First-principles data

monoclinic F5NiTl (space group C2/c) by a study of an altermagnet's splitting in HSE06 (with r2SCAN+U's k-mesh correction) -> average altermagnetic spin splitting (HSE06) 0.011 eV
zinc-blende SZn (space group F-43m) by GGA-PBEsol -> Poisson's ratio νH in the Hill approximation 0.307, longitudinal sound velocity vl (polycrystalline) 5.466 km s⁻¹, transverse elastic wave velocity in the polycrystal 2.883 km s⁻¹, θD from the mean sound velocity 358.1 K [experiment: Poisson's ratio = 0.29 (sphalerite, CVD material), longitudinal speed of sound = 5.398 km/s (295 K, Voigt-Reuss-Hill average of measured elastic constants), transverse speed of sound = 2.56 km/s (sphalerite, mean value for mineral), Debye temperature = 315 K (cubic, 300 K)]
α-AlLiO2, +1.6% biaxial strain in the (11-20) plane, other dimensions held by GGA-PBE -> strain energy per atom 4.395 meV per atom, mean in-plane stress (negative in compression) 5.135 GPa
monoclinic OsPS (space group P2_1/c) by r²SCAN -> ρ_calc 9.23 g/cm³, energy above the lowest-energy combination of other phases 74 meV per atom, cohesive energy (E_coh) 5.39 eV atom⁻¹ [experiment: density = 9.24 g/cm³ (arsenopyrite type, 298 K, X-ray density)]
Be impurity in Al10Ga26N36 by VASP (PBE+U) -> trap level above the valence band edge 0.6793 eV, capture barrier for holes 3.91e-06 eV, log₁₀ of the hole capture constant cp -4.35 cm³/s, DLTS signal peak temperature Tp 264 K
half-Heusler NiSnZr by GGA-PBE -> lowest ω_opt(Γ) (< 0 if imaginary) 191.7 1/cm
trigonal CuInPd2 (space group P3m1) by optB88-vdW -> atomic volume 16.4 Å³/atom
trigonal C2K3Pd (space group P-31m) by PBEsol, harmonic -> softest optical mode frequency at q = 0 in GGA-PBEsol (negative if unstable) 32 1/cm, highest zone-centre vibrational frequency in PBEsol neglecting LO–TO splitting 1796 1/cm, lowest phonon frequency at cell-doubling q-points (PBEsol, negative if imaginary) 14 1/cm, PBEsol frequency of the most unstable phonon mode (negative, or 0 if no mode is unstable) 0 1/cm, maximum phonon frequency (PBEsol) 1796 1/cm, PBEsol mean phonon frequency ⟨ω⟩ 265 1/cm